Computed values

La$_4$RhAg$_3$ (Pmm2, No. 25), ε$_{biax}$ = -1.5% in the (100) plane
functional: r²SCAN
N(E) within ~0.2 eV of E$_F$: 0.836 states/eV per atom
energy relative to the unstrained structure: 2.852 meV atom⁻¹
mean in-plane stress (negative in compression): -1.081 GPa

Ta8Al (I4/mmm), -1% biaxial strain in the (001) plane
functional: HSE
N(E) within ~0.2 eV of E$_F$: 0.709 states/eV per atom
energy relative to the unstrained structure: 2.678 meV atom⁻¹
mean in-plane stress (negative in compression): -2.438 GPa

NiZnGa (Amm2)
functional: DFT-LDA
N(E) within ~0.2 eV of E$_F$: 0.391 states/eV per atom

Sc$_2$ZrN$_3$ (Immm, No. 71), [010] axis strained uniaxially by -1.5%
functional: HSE12s
N(E) within ~0.2 eV of E$_F$: 0.158 states/eV per atom
energy relative to the unstrained structure: 3.894 meV atom⁻¹
uniaxial stress (+ tensile, − compressive): -7.451 GPa

ε-Au$_3$In
functional: r²SCAN+SOC
N(E) within ~0.2 eV of E$_F$: 0.295 states/eV per atom

LiCo$_6$Ge$_6$ (P6/mmm, No. 191), (10$\bar{1}$1) slab, 7.5 Å thick film
functional: SOGGA
N(E) within ~0.2 eV of E$_F$: 0.809 states/eV per atom

BaCaMo$_2$N$_2$ (P$\bar{4}$m2, No. 115)
functional: r²SCAN
N(E) within ~0.2 eV of E$_F$: 0.351 states/eV per atom
orientationally averaged unscreened plasma frequency: 3.707 eV
Drude plasma frequency for light polarized in the basal plane: 4.309 eV
⟨ρλ⟩ (orientational average): 19.47 10⁻¹⁶ Ω m²
ρ$_{0λ}$ within the basal plane: 14.26 10⁻¹⁶ Ω m²

Zr$_4$AuGaN$_2$ (P$\bar{6}$m2, No. 187), (11$\bar{2}$0) slab, 6.5 Å thick film
functional: HSE
N(E) within ~0.2 eV of E$_F$: 0.502 states/eV per atom

UPSe (P4/nmm, No. 129)
functional: r²SCAN
N(E) within ~0.2 eV of E$_F$: 0.866 states/eV per atom
spin polarization P close to the Fermi level: 84.80 %
max. atomic spin moment m$_s$: 2.280 μ_B
measured: ordered moment 1.35 μB (for U, 4 K, neutron powder diffraction)

CaFe$_5$ (P6/mmm, No. 191)
functional: PBEsol+SOC
N(E) within ~0.2 eV of E$_F$: 1.109 states/eV per atom
max. atomic spin moment m$_s$: 2.398 μ_B
largest absolute orbital contribution to an atom's magnetic moment: 0.057 μ_B

zinc diphosphide (R3m, No. 160), +1% biaxial strain parallel to (11$\bar{2}$0), zero out-of-plane strain
functional: GGA-PBEsol
N(E) within ~0.2 eV of E$_F$: 0.315 states/eV per atom
avg. Fermi velocity v$_F$: 9.726 10⁵ m/s
energy relative to the unstrained structure: 1.721 meV atom⁻¹
mean in-plane stress (negative in compression): 2.001 GPa

TaW7 (Immm)
functional: GGA-PBEsol
N(E) within ~0.2 eV of E$_F$: 0.371 states/eV per atom
polycrystalline shear modulus in the Voigt-Reuss-Hill approximation: 150.5 GPa
modulus of elasticity (Hill average): 388.3 GPa
isotropic Poisson ratio (VRH): 0.291
longitudinal sound speed in the polycrystalline material: 5.155 km/s
isotropic aggregate V$_S$: 2.801 km/s

WSi$_8$ (I4/mmm, No. 139)
functional: SG4
N(E) within ~0.2 eV of E$_F$: 0.343 states/eV per atom

Y$_4$CS$_3$ (I4/mmm, No. 139), (100) slab, 10.8 Å thick film
functional: r²SCAN
N(E) within ~0.2 eV of E$_F$: 0.291 states/eV per atom

TaVC$_2$ (Pmmn, No. 59)
functional: GGA-PBEsol
N(E) within ~0.2 eV of E$_F$: 0.452 states/eV per atom
polycrystalline shear modulus in the Voigt-Reuss-Hill approximation: 218.7 GPa
modulus of elasticity (Hill average): 535.8 GPa
isotropic Poisson ratio (VRH): 0.225
longitudinal sound speed in the polycrystalline material: 7.603 km/s
isotropic aggregate V$_S$: 4.528 km/s

Y$_4$Ag$_3$Zn (P4/mmm, No. 123)
functional: HSE
N(E) within ~0.2 eV of E$_F$: 0.507 states/eV per atom

W$_2$Ta$_3$ (C2/m, No. 12)
functional: HSE
N(E) within ~0.2 eV of E$_F$: 0.674 states/eV per atom
polycrystalline shear modulus in the Voigt-Reuss-Hill approximation: 74.07 GPa
modulus of elasticity (Hill average): 202.0 GPa
isotropic Poisson ratio (VRH): 0.364
longitudinal sound speed in the polycrystalline material: 4.415 km/s
isotropic aggregate V$_S$: 2.042 km/s
measured: Ta0.6W0.4 (alloy, Im-3m): Young's modulus 290 GPa (polycrystal, powder metallurgy, read from smoothed curve)

IrNiGe$_4$ (P4/mmm, No. 123)
functional: optB88-vdW
N(E) within ~0.2 eV of E$_F$: 0.361 states/eV per atom

Pd$_5$Si (R32, No. 155)
functional: GGA-PBEsol
N(E) within ~0.2 eV of E$_F$: 0.686 states/eV per atom

MgY3N (Pm-3m), +1.5% biaxial strain in the (001) plane
functional: SCAN
remark: doubtful: the average over energy may be far from the value at the Fermi level itself, and can even change the other way
N(E) within ~0.2 eV of E$_F$: 0.922 states/eV per atom

tin ditelluride (P6$_3$mc, No. 186), ε$_{biax}$ = -1% in the (0001) plane
functional: rev-vdW-DF2
remark: doubtful: it relaxed to a cell whose proportions differ from the given one's by over 8%
N(E) within ~0.2 eV of E$_F$: 0.569 states/eV per atom
energy relative to the unstrained structure: 1.167 meV atom⁻¹
mean in-plane stress (negative in compression): -0.571 GPa

L12 TiIr3 (Pm-3m), -2% biaxial strain in the (111) plane
functional: HSE
N(E) within ~0.2 eV of E$_F$: 0.472 states/eV per atom
avg. Fermi velocity v$_F$: 5.949 10⁵ m/s
energy relative to the unstrained structure: 29.91 meV atom⁻¹
mean in-plane stress (negative in compression): -17.86 GPa

Hf$_3$C$_2$N (P$\bar{3}$m1, No. 164)
functional: optB86b-vdW
N(E) within ~0.2 eV of E$_F$: 0.161 states/eV per atom

Zr$_2$PbB (R$\bar{3}$m, No. 166), at the lattice parameters of Zr$_2$GaB
functional: PBEsol+SOC
N(E) within ~0.2 eV of E$_F$: 0.376 states/eV per atom

L12 YPt$_3$ (Pm$\bar{3}$m, No. 221)
functional: GGA-PBEsol
N(E) within ~0.2 eV of E$_F$: 0.739 states/eV per atom

cubic triniobium tin, [111] axis strained uniaxially by -1%
functional: GGA-PBEsol
N(E) within ~0.2 eV of E$_F$: 1.446 states/eV per atom
energy relative to the unstrained structure: 0.551 meV atom⁻¹
uniaxial stress (+ tensile, − compressive): -0.835 GPa

NiAu$_3$ (I4/mmm, No. 139)
functional: HSE
N(E) within ~0.2 eV of E$_F$: 0.342 states/eV per atom

Mg$_2$Zn$_3$Ga$_4$ (Fmmm, No. 69), (110) slab, 8.8 Å thick film
functional: GGA-PBEsol
remark: doubtful: the cells may differ in a second way, such as a distortion that only some of them made, so their differences needn't come from the stated change
N(E) within ~0.2 eV of E$_F$: 0.331 states/eV per atom

Heusler MnCo$_2$Ge
functional: r²SCAN
N(E) within ~0.2 eV of E$_F$: 0.322 states/eV per atom
avg. Fermi velocity v$_F$: 5.361 10⁵ m/s
spin polarization P close to the Fermi level: 77.46 %
max. atomic spin moment m$_s$: 3.254 μ_B
measured: ordered moment 3.25 μB (for Mn, XMCD)

Mo$_3$Au$_2$ (I4/mmm, No. 139), at the lattice parameters of Nb$_3$Au$_2$
functional: r²SCAN
N(E) within ~0.2 eV of E$_F$: 0.612 states/eV per atom
polycrystalline shear modulus in the Voigt-Reuss-Hill approximation: 52.18 GPa
modulus of elasticity (Hill average): 135.2 GPa
elastic constant C$_{11}$: 165.0 GPa
elastic constant C$_{12}$: 109.5 GPa
elastic constant C$_{13}$: 74.84 GPa

ordered Sr$_{0.5}$Ca$_{0.5}$Cd (Amm2, No. 38), at the lattice parameters of SrCaAg$_2$
functional: HSE
N(E) within ~0.2 eV of E$_F$: 0.659 states/eV per atom
avg. Fermi velocity v$_F$: 5.123 10⁵ m/s

V$_2$Pd$_3$ (I4/mmm, No. 139)
functional: LDA (VWN)
N(E) within ~0.2 eV of E$_F$: 1.021 states/eV per atom